compound; symmetry; system; method; result; experiment
AlBNAs; R3m, #160; -; PET-OMat-S (machine-learned potential); "isotropic shear modulus μ (Hill approximation) 96.73 GPa; Young's modulus (Voigt–Reuss–Hill average) 236.6 GPa; C11 311.2 GPa; C12 64.63 GPa; C13 52.45 GPa; C33 318.4 GPa"; -
NbP (niobium phosphide); P-6m2, #187; -; PET-OMAD-S (machine-learned potential); "isotropic shear modulus μ (Hill approximation) 101.1 GPa; Young's modulus (Voigt–Reuss–Hill average) 254.5 GPa; C11 241.1 GPa; C12 106.7 GPa; C13 144.8 GPa; C33 355.5 GPa"; -
Cu; Fm-3m; at 3 GPa; PET-OMAD-S (machine-learned potential); "isotropic shear modulus μ (Hill approximation) 55.81 GPa; Young's modulus (Voigt–Reuss–Hill average) 150.5 GPa; C11 201.9 GPa; C12 147.5 GPa; C44 89.89 GPa; Voigt-Reuss-Hill Poisson ratio ν_VRH 0.348"; "Cu (Fm-3m) at ambient pressure: shear modulus = 48.3 GPa (293 K, 99.9% purity), C12 = 122.1 GPa (single crystal, 298 K); Cu (cubic, Fm-3m) at ambient pressure: C44 = 75.4 GPa (single crystal, 298 K); Cu (fcc, Fm-3m) at ambient pressure: Young's modulus = 130 GPa, C11 = 170 GPa (single crystal, 298 K), Poisson's ratio = 0.34 (293 K)"
hexagonal diamond silicon; P63/mmc, #194; -; DFT-PBEsol; "isotropic shear modulus μ (Hill approximation) 60.03 GPa; Young's modulus (Voigt–Reuss–Hill average) 148.5 GPa; energy relative to the diamond cubic phase 9.50 meV/atom; Voigt-Reuss-Hill Poisson ratio ν_VRH 0.237; empirically predicted hardness H_V 9.064 GPa"; Si (Fd-3m): shear modulus = 66.2 GPa, Young's modulus = 163 GPa, Poisson's ratio = 0.22 (polycrystal, polysilicon), microindentation hardness = 11.27 GPa
geikielite (magnesium titanate); R-3, #148; at 5 GPa; DFT-PBEsol; "isotropic shear modulus μ (Hill approximation) 94.50 GPa; Young's modulus (Voigt–Reuss–Hill average) 244.3 GPa; C11 357.7 GPa; C12 166.0 GPa; C13 113.2 GPa"; -
α2-trititanium aluminide; -; at 1.5 GPa; DFT-PBEsol; "isotropic shear modulus μ (Hill approximation) 62.05 GPa; Young's modulus (Voigt–Reuss–Hill average) 160.1 GPa; C11 204.4 GPa; C12 97.62 GPa; C13 72.51 GPa; C33 253.6 GPa"; "Ti3Al (P63/mmc) at ambient pressure: shear modulus = 59 GPa, C11 = 183.2 GPa (single crystal, rectangular parallelepiped resonance), C12 = 89 GPa (single crystal, rectangular parallelepiped resonance), C13 = 62.6 GPa (single crystal, rectangular parallelepiped resonance), C33 = 225.1 GPa (single crystal, rectangular parallelepiped resonance); Ti3Al (α2, P63/mmc) at ambient pressure: Young's modulus = 145 GPa"
BN (boron nitride); P-6m2, #187; -; rev-vdW-DF2; "isotropic shear modulus μ (Hill approximation) 95.14 GPa; Young's modulus (Voigt–Reuss–Hill average) 232.2 GPa; C11 882.2 GPa; C12 199.7 GPa; C13 -0.51 GPa"; "BN (hexagonal, P63/mmc): Young's modulus = 33.78 GPa (ceramic, 298 K, hot-pressed, perpendicular to pressing); BN (zincblende, F-43m): shear modulus = 410 GPa (ceramic, resonance ultrasound spectroscopy with micromechanics correction)"
AlBAs2; P-4m2; -0.5% uniaxial strain along [100]; DFT-PBEsol; "isotropic shear modulus μ (Hill approximation) 62.04 GPa; Young's modulus (Voigt–Reuss–Hill average) 153.5 GPa; ΔE vs. the undeformed cell 0.247 meV/atom; stress along the uniaxial loading direction (positive for tension) -0.841 GPa; Voigt-Reuss-Hill Poisson ratio ν_VRH 0.237"; -